First-principles data

[r²SCAN] GdK2F5 (Pnma): rms displacement along one axis at 298 K (K) = 0.126 Å, rms displacement along one axis at 298 K (Gd) = 0.092 Å, rms displacement along one axis at 298 K (F) = 0.126 Å
[r2SCAN+U] WVO4 (Pna21): field gradient Vzz (V) = -6.04 ×10²¹ V/m², field gradient's asymmetry (V) = 0.48, quadrupole coupling size (V) = 7.59 MHz, highest NQR line (V) = 1.59 MHz, field gradient Vzz (W) = -10.6 ×10²¹ V/m², field gradient's asymmetry (W) = 0.87
[r²SCAN] amorphous HfSiO4 with a crystalline NiW overlayer, interfacial oxygen 7 nm⁻² (remark: a learned potential made the glass; this method failed its lab check): effective work function = 5.137 eV
[r2SCAN+SOC] Al3Bi5Cl12 (R-3c): r2SCAN gap with the coupling = 1.65 eV
[vdW-DF3-opt2] K3Ta2AsS11 (Cc): volume = 24 Å³/atom [observed: volume 24.22 Å³/atom (100 K, diffraction)]
[r2SCAN+rVV10] MgSrBaP2 (Cmc21): elastic constant (C11) = 88.2 GPa, elastic constant (C12) = 15.2 GPa, elastic constant (C13) = 28.6 GPa, elastic constant (C22) = 56.7 GPa, elastic constant (C23) = 37.8 GPa, elastic constant (C33) = 79.9 GPa
[r²SCAN] Sr2PtGe (P21/m), (001) surface, ending in Sr over Ge: tensile surface stress averaged over directions = 1.7 N/m
[r²SCAN] Ag2B2Se3S (C2) (remark: signs depend on the cell's orientation): electrons' part of the Pockels coefficient (r63) = -0.92 pm/V, electrons' part of the Pockels coefficient (r32) = -1.51 pm/V, electrons' part of the Pockels coefficient (r43) = -1.51 pm/V, electrons' part of the Pockels coefficient (r61) = 0.81 pm/V, electrons' part of the Pockels coefficient (r12) = 0.91 pm/V, electrons' part of the Pockels coefficient (r52) = -0.90 pm/V
[r²SCAN] PrKO2 (R-3m): isochoric specific heat at 298 K = 0.417 J/(g K)
[r2SCAN with HSE06 band edges] hexagonal delafossite ScCuO2, Co incorporated on the Sc sublattice (Co_Sc): emission width at 300 K (hole capture at charge -2) = 0.41 eV
[r²SCAN] NiRh3 (P4/mmm): unscreened plasma energy of free electrons = 6.38 eV, least unscreened plasma energy over polarisations = 5.07 eV, lowest plasmon = 8.81 eV, plasmonic quality −ε1/ε2 at 633 nm = 1.0, sunlight absorbed by an opaque piece = 19 %, daylight through a 10 nm film = 11 %
[r2SCAN+U] Ni2MgO4 (I41/amd) (remark: without scattering by spins): lattice thermal conductivity along a at 300 K by the Boltzmann equation in r2SCAN+U = 24.12 W/(m K), lattice thermal conductivity along b at 300 K by the Boltzmann equation in r2SCAN+U = 24.12 W/(m K), lattice thermal conductivity along c at 300 K by the Boltzmann equation in r2SCAN+U = 18.67 W/(m K), lattice thermal conductivity in its best direction at 300 K by the Boltzmann equation in r2SCAN+U = 24.12 W/(m K), mean lattice thermal conductivity with one isotope of each element at 300 K by the Boltzmann equation in r2SCAN+U = 22.73 W/(m K)